Calculated properties

CsLuMgO3 [Cmcm] by r2SCAN+rVV10 -> density 6.78 g/cm³, energy above competing phases 87 meV/atom, cohesive energy 5.51 eV/atom
bismuth tantalate [C222₁] by r2SCAN, of the electrons alone, at long wavelengths -> refractive index 1.951, birefringence 0.071
IrTeCl [Pmmn], non-spin-polarized by r2SCAN+rVV10 -> density 8.38 g/cm³, cohesive energy 4.26 eV/atom, states at Fermi level 0.05 per eV per atom
Ba₄MnTaO₈ [Cmmm] by r2SCAN+U -> volume 16 Å³/atom
NaNb4O6 [P4/mmm] by r2SCAN -> volume 13 Å³/atom
Na4AlGe [Amm2] by r2SCAN -> density 1.87 g/cm³, energy above competing phases 131 meV/atom, states at Fermi level 0.44 per eV per atom
Ba₄Pt₂Sn [I-42d] by r2SCAN -> energy of formation -0.7 eV/atom
B1 potassium chloride by r2SCAN -> volume 31 Å³/atom; vs expt.: volume 30.94 Å³/atom (diffraction)
zinc gallate spinel by PBEsol -> volume 10 Å³/atom
GeAs₂S₂Te₂ [Imm2], pressure: 4 GPa by r2SCAN -> volume 23 Å³/atom
KTlWO₄ [P-1] by r2SCAN+rVV10 -> calculated gap's slope with the logarithm of the volume 1.14 eV, gap's slope with pressure -61.0 meV per GPa
Ta3ReTc2 [Cmmm] by r2SCAN -> net moment 0.0 μB/atom
Cs₂NbVO₆ [P2₁/m] by r2SCAN+rVV10 -> volume 19 Å³/atom
CsZnSb [P6₃/mmc] by r2SCAN+rVV10 -> bulk modulus 29 GPa
PtNiSi4 [R-3m] by LDA -> calculated band gap 0.0 eV
In₄N₂S₃ [C2/m] by r2SCAN+rVV10 -> density 5.64 g/cm³, energy above competing phases 154 meV/atom, cohesive energy 3.62 eV/atom
TiWC [I-4m2] by PET-OMAD-S (machine-learned potential) -> shear modulus (Hill average) 89.68 GPa, Young's modulus (Hill average) 235.2 GPa, elastic constant C11 451.6 GPa, elastic constant C12 145.2 GPa, elastic constant C13 138.0 GPa, elastic constant C33 230.0 GPa
Cu₃ZnO₄ [Pc] by r2SCAN -> density 6.58 g/cm³, cohesive energy 3.98 eV/atom
NaCrO(SO₄) [C2/c] by r2SCAN+U -> net moment 0.0 μB/atom
Ca₃Ni₂N₃ [I4/mmm] by r2SCAN -> energy of formation -0.8 eV/atom
niobium diselenide, nanosheet, in-plane strain εxx = εyy = -0.75% by GFN1-xTB (tight binding) -> density of states within about 0.4 eV of the Fermi level 1.054 states/eV per atom
lithium monophosphide [P3₂21] by r2SCAN -> electronic permittivity 12.49
PdNb₂S₆ [C2/m], nanosheet, 2-layer by PBE+D3(BJ) -> cleavage energy 0.5 J/m2
antifluorite dirhodium phosphide by isotropic Eliashberg theory in PBEsol -> superconducting temperature by isotropic Eliashberg theory 0.0 K; vs expt.: superconducting temperature 1.3 K (C1)
TmPd4In3 [R-3m] by PBE -> density 10.48 g/cm³, energy above competing phases 5 meV/atom, states at Fermi level 0.36 per eV per atom
BaSrHf₂O₆ [I-42m] by HSE06 -> calculated band gap 5.5 eV
Ba2ZnWO6 [Fm-3m], at 8 GPa by HSE06@PBE -> calculated band gap 4.9 eV
magnesium polonide [F-43m], temperature: 300 by r2SCAN+rVV10 -> lattice thermal conductivity in its best direction at 300 K by the Boltzmann equation in r2SCAN 8.35 W/(m K), lattice thermal conductivity in its worst direction at 300 K by the Boltzmann equation in r2SCAN 8.35 W/(m K), ratio of the best direction's lattice thermal conductivity to the worst's at 300 K by the Boltzmann equation in r2SCAN 1.00, mean lattice thermal conductivity with one isotope of each element at 300 K by the Boltzmann equation in r2SCAN 8.36 W/(m K), mean width of the phonons, as a share of their frequency, at 300 K by the Boltzmann equation in r2SCAN 2.1 %, free path beyond which half of the heat is carried at 300 K by the Boltzmann equation in r2SCAN 337.8 nm
MgZnCl₄ [P2/m], nanosheet, number of layers: 1 by PET-MAD-S 1.6+D3(BJ) (machine-learned potential) -> energy of formation -1.8 eV/atom
tetragonal yttrium dicarbide [I4/mmm] by vdW-DF-cx -> density of states within about 0.2 eV of the Fermi level 0.255 states/eV per atom, mean Fermi velocity 9.430 10⁵ m/s
TiCu₂Al [P4mm] by r2SCAN -> elastic constant C13 131.4 GPa, elastic constant C33 147.1 GPa, elastic constant C44 105.3 GPa, Poisson's ratio (Hill average) 0.341, longitudinal speed of sound in a polycrystal 5.762 km/s, transverse speed of sound in a polycrystal 2.831 km/s
Sr₃Co₃O₈ [P-3] by r2SCAN+U -> density 4.98 g/cm³